[r2SCAN with spin–orbit coupling] LiScSnF6 (P312): r2SCAN gap with SOC = 4.69 eV
[r2SCAN with spin–orbit coupling] TiO2 (Pbcn): r2SCAN gap with SOC = 2.53 eV; vs experiment: TiO2 (anatase, I41/amd): band gap 3.2 eV